Calculated properties

Q: What does r2SCAN give for ScTiCu4GaAl in P4/mmm?
A: The energy above hull is 11 meV/atom, the cohesive energy is 4.21 eV/atom, the states at Fermi level is 0.25 per eV per atom, the unenhanced Sommerfeld coefficient is 4.72 mJ/(mol K²) and the density is 6.64 g/cm³.

Q: What does PBEsol+DMFT give for Rh5Ni in P4/mmm, No. 123?
A: The electronic heat capacity coefficient γ is 26.736 mJ/(mol K²).

Q: What does r2SCAN give for Zr2Mn3Ni in R-3m, No. 166?
A: The energy above hull is 0.0 meV/atom, the cohesive energy is 4.53 eV/atom, the states at Fermi level is 0.55 per eV per atom, the unenhanced Sommerfeld coefficient is 7.80 mJ/(mol K²) and the density is 7.03 g/cm³.

Task: estimate the r2SCAN+U result for kagome-staircase nickel orthovanadate (Ni3V2O8).
Answer: volume at 300 K 10.81 Å³/atom, density at 300 K 4.80 g/cm³, static bulk modulus 142 GPa, bulk modulus at 0 K 139 GPa, bulk modulus at 300 K 137 GPa and heat capacity at constant pressure at 300 K 242 J/(mol K)
Measurements on it find a volume of 10.65 Å³/atom (diffraction), a density of 4.86 g/cm³ (powder, X-ray density, X-ray and neutron diffraction) and a bulk modulus of 139 GPa (orthorhombic kagome staircase, 300 K, high-pressure synchrotron powder XRD).

Q: What does r2SCAN give for TaNb3Mo4 in Pmmm?
A: The energy above hull is 2 meV/atom, the cohesive energy is 6.37 eV/atom, the states at Fermi level is 0.57 per eV per atom, the unenhanced Sommerfeld coefficient is 10.64 mJ/(mol K²), the density is 10.52 g/cm³ and the formation energy with spin-orbit coupling is -0.148 eV/atom.

Task: estimate the r2SCAN result for Y3Pt2Si3 in Cmcm, No. 63.
Answer: energy above hull 1 meV/atom, cohesive energy 5.91 eV/atom, states at Fermi level 0.25 per eV per atom, unenhanced Sommerfeld coefficient 4.72 mJ/(mol K²), density 7.85 g/cm³ and formation energy with spin-orbit coupling -1.187 eV/atom

Q: What does r2SCAN give for CePd2Al2 in P4/nmm, No. 129?
A: The cohesive energy is 4.73 eV/atom, the states at Fermi level is 0.73 per eV per atom, the unenhanced Sommerfeld coefficient is 8.60 mJ/(mol K²) and the density is 7.01 g/cm³.

Q: What does r2SCAN give for SrHgPb in P6_3mc, No. 186?
A: The energy above hull is 0.0 meV/atom, the cohesive energy is 2.28 eV/atom, the states at Fermi level is 0.12 per eV per atom, the unenhanced Sommerfeld coefficient is 0.87 mJ/(mol K²), the density is 8.99 g/cm³ and the formation energy with spin-orbit coupling is -0.637 eV/atom.

Q: What does r2SCAN give for MnPd14Cu in P4/mmm, No. 123?
A: The energy above hull is 2 meV/atom, the cohesive energy is 4.15 eV/atom, the states at Fermi level is 1.04 per eV per atom, the unenhanced Sommerfeld coefficient is 39.0 mJ/(mol K²) and the density is 11.33 g/cm³.

Q: What does r2SCAN give for Y2Rh6BC in Fm-3m, No. 225?
A: The isochoric heat capacity (50 K) is 60 J/(mol K), the isochoric heat capacity (100 K) is 141 J/(mol K), the isochoric heat capacity (200 K) is 199 J/(mol K), the isochoric heat capacity (298 K) is 221 J/(mol K), the isochoric heat capacity (600 K) is 241 J/(mol K) and the isochoric heat capacity (1000 K) is 246 J/(mol K).

Task: estimate the PBEsol+DMFT result for Ru2Ir3Zn in P4/mmm, No. 123.
Answer: electronic heat capacity coefficient γ 10.644 mJ/(mol K²)

Q: What does r2SCAN give for Mg5Zn12Ga2 in C2/m, No. 12?
A: The energy above hull is 109 meV/atom, the cohesive energy is 1.70 eV/atom, the states at Fermi level is 0.27 per eV per atom, the unenhanced Sommerfeld coefficient is 12.0 mJ/(mol K²) and the density is 5.44 g/cm³.

Q: What does r2SCAN give for Na4HgPu3S8 in R-3m, No. 166?
A: The energy above hull is 29 meV/atom, the cohesive energy is 3.99 eV/atom, the states at Fermi level is 0.53 per eV per atom, the unenhanced Sommerfeld coefficient is 19.8 mJ/(mol K²), the density is 5.74 g/cm³ and the formation energy with spin-orbit coupling is -1.601 eV/atom.

Task: estimate the r2SCAN+U result for LaCrO3 in R-3c.
Answer: vibrational entropy (50 K) 6.5 J/(mol K), vibrational entropy (100 K) 25.5 J/(mol K), vibrational entropy (200 K) 66.5 J/(mol K), vibrational entropy (298 K) 102.0 J/(mol K), vibrational entropy (600 K) 178.0 J/(mol K) and vibrational entropy (1000 K) 239.0 J/(mol K)

Task: estimate the r2SCAN, harmonic, at constant volume result for Be3Zn3P4 in Pm, No. 6.
Answer: harmonic heat capacity at 298 K by r2SCAN 211 J/(mol K)

Task: estimate the r2SCAN result for TiV6Ga in Amm2.
Answer: energy above hull 65 meV/atom, cohesive energy 4.54 eV/atom, states at Fermi level 0.84 per eV per atom, unenhanced Sommerfeld coefficient 15.92 mJ/(mol K²) and density 6.22 g/cm³

Task: estimate the r2SCAN+rVV10 result for amorphous As23Ga23Ge21Se33 (remark: a learned potential made the glass).
Answer: vibrational entropy at 300 K 4.49 k_B per atom and zero-point energy 28.8 meV/atom

Q: What does r2SCAN give for Pd3Zn2Al in Cmmm?
A: The energy above hull is 8 meV/atom, the cohesive energy is 3.84 eV/atom, the states at Fermi level is 0.36 per eV per atom, the unenhanced Sommerfeld coefficient is 5.10 mJ/(mol K²) and the density is 9.42 g/cm³.

Task: estimate the r2SCAN result for Mg4Al in Immm, No. 71.
Answer: energy above hull 35 meV/atom, cohesive energy 2.06 eV/atom, states at Fermi level 0.37 per eV per atom, unenhanced Sommerfeld coefficient 4.35 mJ/(mol K²) and density 1.95 g/cm³

Task: estimate the r2SCAN+rVV10 result for Ba3Cu2As4 in C2/m, No. 12.
Answer: energy above hull 14 meV/atom, cohesive energy 3.96 eV/atom, states at Fermi level 0.04 per eV per atom, unenhanced Sommerfeld coefficient 0.90 mJ/(mol K²) and density 5.90 g/cm³

Q: What does r2SCAN give for Rb2Sn(IO3)6 in R-3, No. 148?
A: The isochoric heat capacity (50 K) is 151 J/(mol K), the isochoric heat capacity (100 K) is 292 J/(mol K), the isochoric heat capacity (200 K) is 446 J/(mol K), the isochoric heat capacity (298 K) is 526 J/(mol K), the isochoric heat capacity (600 K) is 624 J/(mol K) and the isochoric heat capacity (1000 K) is 653 J/(mol K).

Q: What does r2SCAN give for Y6Ru5Zn in Cmmm, No. 65?
A: The energy above hull is 5 meV/atom, the cohesive energy is 5.15 eV/atom, the states at Fermi level is 0.49 per eV per atom, the unenhanced Sommerfeld coefficient is 14.0 mJ/(mol K²) and the density is 7.67 g/cm³.

Q: What does r2SCAN give for CaNi6Al12 in R-3m?
A: The energy above hull is 116 meV/atom, the cohesive energy is 4.30 eV/atom, the states at Fermi level is 0.15 per eV per atom, the unenhanced Sommerfeld coefficient is 7.0 mJ/(mol K²) and the density is 4.17 g/cm³.

Task: estimate the r2SCAN result for Rh3Ga2Al in P4/mmm.
Answer: energy above hull 1 meV/atom, cohesive energy 5.14 eV/atom, states at Fermi level 0.28 per eV per atom, unenhanced Sommerfeld coefficient 3.90 mJ/(mol K²) and density 9.81 g/cm³

Task: estimate the PBEsol+DMFT result for Ti2SiMoC4 in P3m1, No. 156.
Answer: electronic heat capacity coefficient γ 10.776 mJ/(mol K²)

Task: estimate the r2SCAN result for LuAgSn in P63mc.
Answer: energy above hull 0.0 meV/atom, cohesive energy 4.03 eV/atom, states at Fermi level 0.13 per eV per atom, unenhanced Sommerfeld coefficient 0.93 mJ/(mol K²), density 9.76 g/cm³ and formation energy with spin-orbit coupling -0.548 eV/atom

Task: estimate the PBEsol+DMFT result for Cr3GaC2 in P6_3/mmc, No. 194.
Answer: electronic heat capacity coefficient γ 30.288 mJ/(mol K²)

Task: estimate the r2SCAN result for Sr2Ni4SnSi in P-3m1, No. 164.
Answer: energy above hull 146 meV/atom, cohesive energy 4.12 eV/atom, states at Fermi level 0.58 per eV per atom, unenhanced Sommerfeld coefficient 10.88 mJ/(mol K²), density 5.78 g/cm³ and formation energy with spin-orbit coupling -0.356 eV/atom

Task: estimate the r2SCAN result for BiRhSe in P21/c.
Answer: energy above hull 35 meV/atom, cohesive energy 3.86 eV/atom, states at Fermi level 0.19 per eV per atom, unenhanced Sommerfeld coefficient 1.35 mJ/(mol K²), density 9.82 g/cm³ and formation energy with spin-orbit coupling -0.409 eV/atom
When BiRhSe (pyrite type, P213) is measured, the density is 10.47 g/cm³ (298 K, ordered, X-ray density).

Task: estimate the r2SCAN result for calcium thiogallate (CaGa2S4) in Cccm, No. 66.
Answer: vibrational entropy (50 K) 18.9 J/(mol K), vibrational entropy (100 K) 63.0 J/(mol K), vibrational entropy (200 K) 144.2 J/(mol K), vibrational entropy (298 K) 203.7 J/(mol K), vibrational entropy (600 K) 318.5 J/(mol K) and vibrational entropy (1000 K) 406.7 J/(mol K)

Q: What does r2SCAN+rVV10 give for PtSe4 in P2_1/c, No. 14?
A: The energy above hull is 64 meV/atom, the cohesive energy is 3.59 eV/atom, the states at Fermi level is 0.21 per eV per atom, the unenhanced Sommerfeld coefficient is 2.50 mJ/(mol K²), the density is 7.46 g/cm³ and the formation energy with spin-orbit coupling is -0.197 eV/atom.

Task: estimate the PBEsol+DMFT result for the (100) surface of MgNb2Ir2 in P4/mbm (3.8 Å film).
Answer: electronic heat capacity coefficient γ 19.125 mJ/(mol K²)